Computed values

r2SCAN meta-GGA gives NaB₂F₇ [Cm] a ΔHf of -3.09 eV per atom.
r2SCAN meta-GGA predicts that bismuth indate [R3c] has a ΔHf of -1.54 eV per atom.
r2SCAN meta-GGA predicts that Ga₂NaRbH₄ [P2₁/m] has a ΔHf of -0.25 eV per atom.
DFT (PBE) predicts that Mg3ZnO4 [Pm-3m] (remark: doubtful: it includes the strain energy of another functional's geometry) has a ΔHf of -2.22 eV per atom.
r2SCAN meta-GGA predicts that Be2Zn2P3 [R-3m] has a ΔHf of -0.21 eV per atom.
r2SCAN meta-GGA gives InNbTi₂ [P4/mmm] a ΔHf of -0.20 eV per atom.
PBEsol+D3 gives GaAlSbAs [I212121] (remark: doubtful: it includes the strain energy of another functional's geometry) a ΔHf of -0.21 eV per atom.
r²SCAN+rVV10 predicts that BiMn₂Li₅P₂ [I4/mmm] has a ΔHf of -0.66 eV per atom.
DFT (PBE) predicts that Hf₅Sc₂O₁₃ [P1] has a ΔHf of -3.44 eV per atom.
DFT (PBEsol) gives rock salt cadmium telluride [Fm-3m] a ΔHf of -0.26 eV per atom. As measured, CdTe (zincblende, F-43m) has a formation enthalpy of -22.1 kcal/mol.
r2SCAN meta-GGA gives V₃CN [P1] a ΔHf of -0.90 eV per atom.
r2SCAN meta-GGA predicts that Ga₂CoMn₅ [Pmm2] has a ΔHf of -0.17 eV per atom.
r²SCAN+rVV10 predicts that SnIn₄ [I4/m] has a ΔHf of 0.04 eV per atom.
r2SCAN meta-GGA predicts that Cd₆Li₄Se₅S₃ [P-4m2] has a ΔHf of -0.99 eV per atom.
r2SCAN meta-GGA predicts that CdMgS₂ [F-43m] has a ΔHf of -1.22 eV per atom.
r²SCANh gives KCuSe [P63/mmc] a ΔHf of -0.87 eV per atom.
r²SCAN+rVV10 predicts that PdLi₂Te₂ [P-3m1] has a ΔHf of -0.58 eV per atom.
r2SCAN meta-GGA predicts that EuB₂O₃F₂ [Pmn2₁] has a ΔHf of -3.06 eV per atom.
r²SCAN+D4 gives dichlorine trioxide [P2₁] a ΔHf of 0.13 eV per atom.
r²SCAN+rVV10 predicts that NdTcB2O8 [P-1] has a ΔHf of -2.46 eV per atom.
r2SCAN meta-GGA predicts that Na3GdO2(O2) [P63/mmc] has a ΔHf of -2.04 eV per atom.
r2SCAN meta-GGA predicts that NbAcO₄ [I4₁/a] has a ΔHf of -3.42 eV per atom.
DFT (PBE) predicts that ScBa₂LiO₄ [Cmc2₁] has a ΔHf of -2.69 eV per atom.
DFT (PBE) gives LiMnCrF6 [Immm] a ΔHf of -2.59 eV per atom.
r2SCAN meta-GGA gives silver(I) arsenate [P-43n] a ΔHf of -0.75 eV per atom. In the lab, it shows a formation enthalpy of -634.6 kJ/mol.
r²SCAN+rVV10 gives Sn₃I₈Cl₁₂ [C2] a ΔHf of -0.74 eV per atom.
r2SCAN meta-GGA gives PdAg₂O₂ [Immm] a ΔHf of -0.32 eV per atom.
r2SCAN meta-GGA gives Sn₄AuCs₃ [Pmmn] a ΔHf of -0.43 eV per atom.
r2SCAN meta-GGA gives Pt₂IrTi [P4/mmm] a ΔHf of -0.86 eV per atom.
HSEsol gives Au₃KS₂ [P-3m1] a ΔHf of -0.45 eV per atom.
DFT-LDA gives BGaP₂ [P-4m2] a ΔHf of -0.21 eV per atom.
r²SCAN+rVV10 predicts that layered LCO has a ΔHf of -1.79 eV per atom. Measurements on it find a formation enthalpy of -679.6 kJ/mol (powder, 300 K).